Computed values

monoclinic SnMo$_2$O$_5$ (P2$_1$/c) by r2SCAN+rVV10 -> theoretical density 6.24 g/cm3, decomposition energy ΔE$_d$ (compound minus competing phases) 18 meV atom⁻¹, N(E$_F$) 0.12 per eV per atom
orthorhombic CsTaB$_2$O$_6$ (Pmn2$_1$), Ti$_\text{Ta}$ by r2SCAN with HSE06 band edges (remark: further charges may be stable) -> (+/0) thermodynamic transition level above the valence band edge 1.17 eV, (+/0) thermodynamic transition level below the conduction band edge 3.77 eV, (0/−) thermodynamic transition level above the valence band edge 1.37 eV, (0/−) thermodynamic transition level below the conduction band edge 3.57 eV
orthorhombic Nb$_3$Rh$_4$Cu (Pmma) by r2SCAN meta-GGA -> shortest Nb–Rh bond length 2.63 angstrom, shortest Rh–Cu bond length 2.70 angstrom
monoclinic C$_6$H$_6$Cl$_2$KNO$_3$S (P2$_1$/c) by r2SCAN+rVV10 -> elastic stiffness constant C$_{44}$ 5.1 GPa, elastic stiffness constant C$_{55}$ 9.8 GPa, elastic stiffness constant C$_{66}$ 5.8 GPa, elastic stiffness constant C$_{15}$ -8.2 GPa, elastic stiffness constant C$_{25}$ 0.4 GPa, elastic stiffness constant C$_{35}$ -0.3 GPa
alpha-Al2O3 (R-3c), Mg on Al's site by DD-RSH-CAM (remark: further charges may be stable) -> emission linewidth at 300 K for electron capture by the 0 charge state 0.90 eV
cubic LaTa$_4$O$_{12}$ (Im-3m), Nb$_\text{Ta}$, 1 in 8 by r2SCAN meta-GGA -> substitution energy E$_{sub}$ 0.82 eV
AlCl₃ (R3̄), external pressure of 3 GPa by MACE-MPA-0+D3(BJ) (machine-learned potential) (remark: without LO-TO splitting) -> highest phonon wavenumber at q = 0 (without LO–TO splitting) 433 1/cm
cubic VWMo$_2$ (Fm-3m) by r2SCAN meta-GGA -> ħΩ_p 7.5 eV, Fermi velocity v$_F$ (rms) 0.85 ×10⁶ m/s, logarithmic average phonon frequency ω$_{log}$ 24 meV, Allen–Dynes root-mean-square phonon frequency ω$_2$ 26 meV, EPC constant λ × second moment of the phonon energy ⟨ω²⟩ 160 meV², energy below which phonons contribute 50% of the EPC constant λ 26 meV
BaMg2 (P63/mmc) by r2SCAN meta-GGA -> superconducting energy gap 0.032 meV, superconducting London penetration depth 78 nm, coherence length ξ 1900 nm, Sommerfeld constant γ including the electron-phonon factor (1 + λ) 7.2 mJ/(K² mol of formula units), total DOS at the Fermi level (both spins) 0.72 per eV per atom, ħΩ_p 3.0 eV
Sc6GaP2 (Immm) by r2SCAN meta-GGA -> phosphorus 3p occupation number per atom 4.0, occupied P 3p band centre relative to E$_F$ -3.92 eV
AgSbTe (C2/m), (20-1) surface by r2SCAN+rVV10 (remark: perhaps lowered by a distortion) -> surface energy σ 0.32 J/m2
rhombohedral CrSnSe$_2$ (R-3m) by r2SCAN meta-GGA -> shortest Cr–Se bond length 2.50 angstrom, shortest Sn–Se bond length 2.91 angstrom
trigonal CdZn$_2$O$_3$ (P3m1) by HSE06 hybrid DFT -> lowest ω$_{opt}$(Γ) (< 0 if imaginary) 54.38 1/cm
tetragonal LaCu$_2$GaAl (P4/nmm) by r2SCAN meta-GGA -> Drude plasma energy ħΩ_p 4.76 eV, √⟨v_F²⟩ 4.88 ×10⁵ m/s, λ × ρ$_0$ 11.5 ×10⁻¹⁶ Ω m², lowest free-carrier plasma energy 3.93 eV, plasma frequency along the direction where it is highest 5.13 eV, product of resistivity and electron mean free path along the most favourable axis 10.1 ×10⁻¹⁶ Ω m²
LiMgPdSn-type MnFeCoGe by r2SCAN meta-GGA -> net magnetization 1.01 μB per atom; vs experiment: saturation moment per atom = 0.95 μB (quaternary Heusler, Y type, quoted from earlier experiment)
cubic Mo$_3$Zn$_3$C (Fd-3m) by r2SCAN meta-GGA -> real part of the dielectric function at 633 nm 2.9, optical dielectric constant (imaginary part, 633 nm) 24
NaLiNpO4 (Imma) by r2SCAN+U -> modulus of the Np atomic spin moment with SO coupling 0.85 μB
monoclinic C$_{10}$H$_{12}$N$_4$O$_3$ (P2$_1$) by r2SCAN+rVV10 -> effective mass of electrons 6.70 m₀
orthorhombic SrAg$_{10}$Ga$_2$ (Fmmm) by r2SCAN meta-GGA -> volume 18.8 Å³/atom
tetragonal Zr$_2$ZnAl (I4/mmm) by r2SCAN meta-GGA -> DOS at the Fermi level 0.76 per eV per atom
hexagonal YbPt$_3$Ga$_2$ (P6/mmm) by r2SCAN meta-GGA -> free-carrier plasma energy without interband screening 4.22 eV, lowest unscreened intraband plasma energy over electric-field directions 2.51 eV, lowest volume plasmon energy E$_p$ 14.06 eV, −Re(ε)/Im(ε) at a wavelength of 633 nm 0.61, solar-weighted absorptance of an optically thick sample 34 %
monoclinic Na$_3$Bi(BO$_3$)(PO$_4$) (P2$_1$/m) by r2SCAN meta-GGA -> shortest B–O bond length 1.33 angstrom, shortest P–O bond length 1.52 angstrom, shortest Bi–O bond length 2.19 angstrom, shortest Na–O bond length 2.29 angstrom
Si$_3$Ge (112) [P-4m2] [diamond structure (110)]/InGaP$_2$ (100) [P-4m2] [zincblende (110)] stack, fit 2 by r2SCAN+rVV10 with HSE06 band edges (remark: not checked against measurements) -> valence band offset of the film with respect to the substrate 0.35 eV, conduction band offset of the film with respect to the substrate -0.60 eV
Sr3Cu2O5 (Immm) by r2SCAN+U -> calculated E$_g$^dir 1.71 eV, bandgap calculated with spin–orbit coupling (SOC) 1.42 eV
hexagonal CsTmS$_2$ (P6$_3$/mmc) by r2SCAN+rVV10 -> B/G 1.65, longitudinal speed of sound 4.05 km/s, transverse acoustic velocity 2.34 km/s, average sound speed v$_{avg}$ 2.60 km/s, θ$_D$ 256 K, glass limit of κ$_{lat}$ 0.53 W/m·K
monoclinic Zr$_2$GaS$_4$ (P2/m) by MACE-MPA-0 (machine-learned potential) -> VRH shear modulus G 24.44 GPa, Young's modulus (Voigt–Reuss–Hill average) 56.33 GPa, Hill-averaged Poisson ratio 0.152, aggregate compressional wave velocity V$_P$ 3.953 km/s, polycrystalline shear wave velocity 2.531 km/s, elastic Debye temperature θ$_D$ 288.4 K
orthorhombic BaMg$_2$MnTe$_4$ (Cmcm) by r2SCAN+rVV10 -> shortest Mn–Te bond length 2.65 angstrom, shortest Mg–Te bond length 2.95 angstrom, shortest Ba–Te bond length 3.43 angstrom
Y4AuS3 (Cmmm) by r2SCAN meta-GGA -> real part of the dielectric function at 633 nm -1.3, optical dielectric constant (imaginary part, 633 nm) 11
trigonal Te (P3121), at 300 K by r2SCAN+rVV10 -> median heat-carrier MFP 23 nm, κ-weighted median phonon speed 1.6 km/s, median heat-carrier lifetime 13 ps
tetragonal Zn$_4$BeS$_5$ (I-4m2), Al$_\text{Zn}$, site 4e at 0 0 0.2, in the growth that favours it most by r2SCAN with HSE06 band edges (remark: further charges may be stable) -> energy of formation for net charge +1 with the electron chemical potential at the VBM -2.00 eV, energy of formation for net charge -1 with the electron chemical potential at the VBM 5.23 eV
rhombohedral Ba$_3$Pt$_8$Tl (R3m) by GGA-PBEsol -> enthalpy of formation -0.64 eV per atom
hexagonal Gd$_3$MgAlS$_7$ (P6$_3$) by r2SCAN meta-GGA (remark: without LO-TO splitting) -> highest phonon wavenumber at q = 0 (without LO–TO splitting) 476 1/cm